Simulation summary

When cubic inverse perovskite Ca₃GeO is calculated with hybrid DFT (HSE06), the computed smallest direct gap is 0.495 eV, the shear modulus (Hill average) is 54.69 GPa, the Young's modulus (Hill average) is 127.0 GPa, the elastic constant C11 is 134.7 GPa, the elastic constant C12 is 26.43 GPa and the elastic constant C44 is 55.05 GPa. Experimentally, Ca3GeO (Imma) has an optical gap of 0.8 eV (from a Tauc plot for a direct gap, at room temperature, by diffuse reflectance, on a pressed powder).

We ran PBEsol+U on chalcopyrite zinc silicon nitride and found that its computed smallest direct gap is 3.406 eV.

We ran HSE06@PBE on PbSnSe₂ [Amm2] and found that its computed smallest direct gap is 0.907 eV.

When Be3Zn2S3Se2 [R3m] is calculated with DD-r2SCANH, the computed smallest direct gap is 4.203 eV.

We ran MS0 on a sheet of CaSn2O3 [Pnma] (1 layer) and found that its computed smallest direct gap is 2.393 eV.

We ran hybrid DFT (HSE06) on Ag₂TlBiCl₆ [R3] (under biaxial strain of +3% in the (0001) plane, other dimensions fixed) and found that its computed smallest direct gap is 4.197 eV.

We ran DFT (r2SCAN) on GeO2 [Pa-3] and found that its computed smallest direct gap is 1.927 eV. Experimentally, GeO2 (rutile, P42/mnm) has a band gap of 4.68 eV.

We ran revPBE0 on K2LiAs [R3m] (on the lattice of K2LiSb) and found that its computed smallest direct gap is 1.543 eV.

When MgGa₂SiO₆ [I4/m] is calculated with r2SCAN+D3(BJ)-ATM, the computed smallest direct gap is 1.110 eV.

We ran hybrid DFT (HSE06) on CsRbBi₂S₄ [C2] (shear strain of +1.2% between the [100] and [010] directions) and found that its computed smallest direct gap is 2.788 eV, its energy relative to the unstrained cell is 0.101 meV/atom and its shear stress is 0.072 GPa.

When SrLaAsS [R3m] (+1.8% shear strain between [11-20] and [0001]) is calculated with M06-SX, the computed smallest direct gap is 1.712 eV.

We ran evGW@r2SCAN on Cs2KRbAu2P2 [Pm] (at 4 GPa) and found that its computed smallest direct gap is 1.675 eV.

When AgAuBr2Cl2 [P-1] (-1.5% biaxial strain in the (001) plane) is calculated with r2SCAN+D3(BJ), the computed smallest direct gap is 0.527 eV.

When HfZrS₄ [C2/m] is calculated with rev-vdW-DF2, the computed smallest direct gap is 0.947 eV.

We ran HSE06+D3(BJ) on SiF₂O₃S₂ [P3₁21] and found that its computed smallest direct gap is 3.643 eV.

When C2H8N6NiS2 [P21/c] (at 2 GPa) is calculated with rVV10, the computed smallest direct gap is 1.439 eV.